Simulation summary

NaGdCu2F8 in I422 by r2SCAN+SOC → net spin magnetization 0.39 T
NiFeVSi in F-43m, #216 by r2SCAN+SOC → net spin magnetization 0.21 T
VNi3Pt3 in P63/m by r2SCAN+SOC → net spin magnetization 0.27 T
V2NbSe6 in C2/m, #12 by r2SCAN+SOC → net spin magnetization 0.17 T
NiCo8Zr3 in R3m, #160 by r2SCAN+SOC → net spin magnetization 0.75 T
ScCoAs2 in P4/nmm by r2SCAN+SOC → net spin magnetization 0.11 T
Ni6BaP2 in P4/mmm, #123 by r2SCAN+SOC → net spin magnetization 0.16 T
AlZnFe14 in P4/mmm, #123 by r2SCAN+SOC → net spin magnetization 2.20 T
CrSc2SbO8 in Cmmm, #65 by r2SCAN+SOC → net spin magnetization 0.09 T
Cr2Te3 in P-31c, #163 by r2SCAN+SOC → net spin magnetization 0.55 T [experiment: net moment = 0.8 μB/atom (from magnetisation measurements)]
TiFeNiRh in Pmmm by r2SCAN+SOC → net spin magnetization 0.62 T
Ni12FeCr3 in P4/mmm, #123 by r2SCAN+SOC → net spin magnetization 0.96 T
Co2Mn2V2GeSi in P-4m2, #115 by r2SCAN+SOC → net spin magnetization 0.25 T
Pt5NiV4 in P4/mmm, #123 by r2SCAN+SOC → net spin magnetization 0.07 T
PtNi2Mn in P4/mmm, #123 by r2SCAN+SOC → net spin magnetization 1.26 T
Ni4CoV3 in I4/mmm, #139 by r2SCAN+SOC → net spin magnetization 0.30 T